| Formula | Space group | System | Theory | Remark | Result | observed |
|---|---|---|---|---|---|---|
| CsTlY2S4 | P-6m2, no. 187 | - | r2SCAN+rVV10 | - | mean electron effective mass 0.79 electron masses | - |
| Mg2ZrIn | P4/mmm, no. 123 | - | r2SCAN | - | shear modulus 47.6 GPa; Young's modulus 117 GPa; Poisson ratio 0.22; density 4.94 g/cm³; hydrostatic bulk modulus 70.2 GPa; universal anisotropy index 0.74 | - |
| SiO2 | Ama2, no. 40 | at p = 4 GPa | r2SCAN0 | - | calculated smallest direct gap 9.028 eV | SiO2 (P42/mnm) at ambient pressure: optical gap 8.75 eV (single crystal, 290 K, optical absorption threshold) |
| Hg2Zn3Se5 | Imm2 | (100) surface, 8.2 Å film | PBEsol | - | surface electron affinity 4.4 eV | - |
| Ba4Ir3TaO12 | R-3m, no. 166 | T = 600 K | r2SCAN | - | lattice thermal conductivity 2.5 W/(m K); isotopically pure lattice thermal conductivity 2.5 W/(m K); lattice thermal conductivity in 100 nm grains 2.2 W/(m K); lattice thermal diffusivity 0.87 mm²/s; isochoric heat capacity 2.81 MJ/(m³ K); heat capacity weighted anharmonic linewidth percent of frequency 3.5 | - |
| Rb3TaTeSe3 | R3m | - | r2SCAN+rVV10 | - | hole mass (in the ab plane) 2.2 m_e; hole mass (along c) 2.1 m_e | - |
| Li4GeO4 | Cmcm, no. 63 | free carriers (electrons) | r2SCAN + SOC | - | highest power factor over relaxation time (300 K) 3.1 ×10¹⁰ W/(m K² s); highest power factor over relaxation time (600 K) 8.7 ×10¹⁰ W/(m K² s); highest power factor over relaxation time (900 K) 16 ×10¹⁰ W/(m K² s) | - |
| Ag2AlSnS4 | I-4, no. 82 | Sn-119 Moessbauer spectrometry | r2SCAN | - | isomer shift against CaSnO3 or SnO2 (Sn) 2.94 mm/s; quadrupole splitting (Sn) 0.21 mm/s; field gradient Vzz (Sn) -2.52 ×10²¹ V/m²; field gradient's asymmetry (Sn) 0.00 | - |
| FeCo2Rh9 | P4/mmm | - | r2SCAN | - | elastic constant (C11) 343 GPa; elastic constant (C12) 201 GPa; elastic constant (C13) 201 GPa; elastic constant (C33) 345 GPa; elastic constant (C44) 166 GPa; elastic constant (C66) 168 GPa | - |
| Co2TeO3 | C2/c, no. 15 | T = 300 K | r2SCAN+U | - | frequency below which heat is carried in 100 nm grains (50%) 51 cm-1; frequency below which heat is carried in 100 nm grains (90%) 161 cm-1 | - |
| ramsdellite MnO2 | Pnma | - | r2SCAN + SOC | - | magnetic anisotropy constant 0.35 MJ/m³; magnetic anisotropy energy 0.066 meV per magnetic atom | - |
| Li8Mn3Si4O15 | Cm, no. 8 | - | r2SCAN+U | the magnetic order is undecided | net magnetic moment 0.2 μB per atom | - |
| titanite-type CaSi2O5 | - | - | r2SCAN | - | rms displacement along one axis at 0 K (Ca) 0.046 Å; rms displacement along one axis at 0 K (Si) 0.039 Å; rms displacement along one axis at 0 K (O) 0.051 Å | - |
| BaFeCd2H8 | P-3m1, no. 164 | - | r2SCAN | - | distance to the next valence band 0.00 eV | - |
| Ti4TaB6 | Cmmm, no. 65 | - | r2SCAN | - | colour CIELAB (L*) 76; colour CIELAB (a*) 0.00; colour CIELAB (b*) 3; colour CIELAB (C*) 3 | - |
| CaV0.25Fe0.75O3 | Pnma, no. 62 | random-alloy phase | r2SCAN+U | - | mixing energy -46.3 meV/atom; interaction parameter -1.234 eV per shared site; net spin moment 0.65 μB/atom; density 4.35 g/cm³; volume above Vegard's law 1.5 % | - |
| YAuAgMg | F-43m, no. 216 | - | PET-OMat-S (machine-learned potential) | without LO-TO splitting | highest zone-center phonon frequency 196 cm⁻¹ | - |
| La2ScPd4Si3 | P-4m2, no. 115 | - | r2SCAN | - | unscreened plasma energy of free electrons 3.40 eV; least unscreened plasma energy over polarisations 2.46 eV; lowest plasmon 13.86 eV; plasmonic quality −ε1/ε2 at 633 nm 0.04; sunlight absorbed by an opaque piece 46 %; daylight through a 10 nm film 34 % | - |
| ZnTe | P6_422, no. 181 | Sn on the Te site (Sn_Te), 1 in every 12 substituted | PBEsol | doubtful | net spin moment of the cell 0.207 μB; largest spin moment on one atom 0.035 μB | - |
| Y2O3 | Ia-3, no. 206 | C diffusing interstitially, bixbyite, doubly negative | r2SCAN | - | migration barrier (along [0 1 0]) 1.64 eV; upper bound on the migration barrier (in all three dimensions) 1.86 eV | - |
| Ni3C | R-3c, no. 167 | - | HSE06 | without LO-TO splitting | highest zone-center phonon frequency 698 cm⁻¹ | - |
| Sr2YPd4Ga3 | P-4m2, no. 115 | - | r2SCAN | - | electrons per atom (filled shells, Ga 4p) 2.4; band centre from the Fermi level (filled shells, Ga 4p) -2.41 eV | - |
| palmierite-type Ba3V2O8 | - | neutral vanadium-site vacancy (v_V), V-rich chemical potentials | r2SCAN | - | unrelaxed formation energy 17.21 eV; change of net moment 1 μB | - |
| V2Ta4C3N3 | P3m1, no. 156 | - | PBEsol | - | lowest optical phonon at the zone centre (negative if imaginary) 62.10 cm⁻¹ | - |
| NaZnCrF6 | P-31c, no. 163 | - | r2SCAN+U | - | volume 13 Å³ per atom | - |
| FeCo6 | R-3m, no. 166 | - | r2SCAN | - | resistivity times mean free path along worst axis 6.75 ×10⁻¹⁶ Ω m²; spin polarisation of current 55 % | - |
| RuIr3 | Pm-3m | - | r2SCAN | - | states at the Fermi level per eV per atom of its element (Ru 4d) 1.05; states at the Fermi level per eV per atom of its element (Ir 5d) 0.69 | - |
| F-43m InP(100) on Pnma Sb2S3(100) | - | - | r2SCAN+rVV10 | - | shortest distance across 2.10 Å | - |
| CoIr2 | P-3m1, no. 164 | - | r2SCAN | - | bulk modulus 312 GPa | - |
| In4Ga5Bi | Pmmn | - | r2SCAN | - | states at the Fermi level per eV per atom of its element (In 5s) 0.094; states at the Fermi level per eV per atom of its element (In 5p) 0.25; states at the Fermi level per eV per atom of its element (Ga 4s) 0.073; states at the Fermi level per eV per atom of its element (Ga 4p) 0.27; states at the Fermi level per eV per atom of its element (Bi 6s) 0.042; states at the Fermi level per eV per atom of its element (Bi 6p) 0.46 | - |
| Cs3CdCl5 | I4/mcm, no. 140 | - | r2SCAN+rVV10 | - | elastic constant (C11) 23.6 GPa; elastic constant (C12) 9.1 GPa; elastic constant (C13) 13.0 GPa; elastic constant (C33) 24.2 GPa; elastic constant (C44) 11.8 GPa; elastic constant (C66) 9.2 GPa | - |
| WMoSTeSe2 | Cm, no. 8 | - | vdW-DF-C09 | doubtful: it includes the strain energy of another functional's geometry | energy of mixing from WMoSSe3 and WMoSTe3 in the Pm structure 3.276 meV/atom | - |